| formula | space group | system | expt. | method | remark | result |
|---|---|---|---|---|---|---|
| Tl2ZnF4 | I4/mmm | +2% biaxial strain in the (001) plane, other dimensions held | - | HSEsol | - | calculated minimum direct band gap 4.949 eV; 50th-percentile optical transition energy 8.786 eV |
| Be2Mg2OTe3 | P-4m2 | - | - | hybrid DFT (HSE06) | - | calculated minimum direct band gap 1.877 eV |
| Be2Zn4S5Se | P3m1 | - | - | evGW0@r2SCAN | - | calculated minimum direct band gap 3.586 eV |
| GeSe2 | I-42d | -1.5% biaxial strain in the (110) plane | unstrained GeSe2 (P21/c): band gap 2.5 eV (crystalline) | rSCAN | - | calculated minimum direct band gap 2.257 eV |
| defect chalcopyrite CdGa2S4 | I-4 | - | smallest direct gap 3.25 eV (thiogallate, 300 K, forbidden transition, optical) | LMBJ | - | calculated minimum direct band gap 3.556 eV |
| ZnO | - | +2.4% biaxial strain parallel to (10-10) | unstrained ZnO (P63mc): band gap 3.37 eV (300 K) | hybrid DFT (HSE06) | - | calculated minimum direct band gap 2.363 eV; ⟨σ_∥⟩ (tension positive) 4.886 GPa |
| C4H5N3O2 | P1 | under an applied pressure of 1 GPa | - | HSE06+D3 | - | calculated minimum direct band gap 3.228 eV |
| Tl5Br4I | C2/m | +3% biaxial strain parallel to (001) | - | DFT (r2SCAN) | - | calculated minimum direct band gap 2.546 eV |
| rhombohedral double perovskite Ba2BiTaO6 | - | - | Ba2BiTaO6 (R-3): band gap 3.2 eV (film, 40 nm, optical absorption) | PBEsol0 | - | calculated minimum direct band gap 4.299 eV |
| double perovskite Ba2ZnMoO6 | - | - | - | DFT-PBEsol | - | calculated minimum direct band gap 2.393 eV |
| La2PbI2 | R-3m | -0.5% biaxial strain in the (001) plane | - | HSE06+D3 | - | calculated minimum direct band gap 0.817 eV; 50th-percentile optical transition energy 2.707 eV; strain energy 0.396 meV atom⁻¹; ⟨σ_∥⟩ (tension positive) -0.308 GPa |
| C6H14N8NiO2 | P21/c | - | - | r2SCANh | - | calculated minimum direct band gap 2.553 eV |
| LaAuTe2 | Pnnm | - | - | MN15-L | - | calculated minimum direct band gap 1.632 eV |
| NaLi2AgI4 | I-42m | (100) surface, t_film = 6.6 Å | - | hybrid DFT (HSE06) | - | calculated minimum direct band gap 3.536 eV |
| tetragonal BaO2 | I4/mmm | - | - | DFT (LDA) | - | calculated minimum direct band gap 2.045 eV |
| RbScTe2 | R-3m | +0.5% uniaxial strain along [1-100] | - | DD-RSH-CAM+SOC | - | calculated minimum direct band gap 2.368 eV |
| C4H9N | P21/c | +6.75% shear deformation between [100] and [010] | - | CAM-B3LYP | doubtful: the cell may not be fully relaxed | calculated minimum direct band gap 8.666 eV |
| double perovskite Sr2AlTaO6 | Fm-3m | at 4 GPa | - | DFT-PBEsol | - | calculated minimum direct band gap 3.608 eV |
| Al2BP3 | I-4m2 | - | - | hybrid DFT (HSE06) | - | calculated minimum direct band gap 1.894 eV |
| Cd2Mg3Se5 | I-4m2 | - | - | evGW@r2SCAN | - | calculated minimum direct band gap 2.974 eV |
| In2GaP3 | P3m1 | - | - | hybrid DFT (HSE06) | - | calculated minimum direct band gap 1.394 eV |
| CsNa2PO4 | I-42m | - | - | DD-RSH-CAM | - | calculated minimum direct band gap 8.311 eV |
| MgCdSn2O6 | R3 | - | - | B3PW91 | - | calculated minimum direct band gap 3.533 eV |
| ScSeS | P-1 | - | - | WC | - | calculated minimum direct band gap 1.021 eV |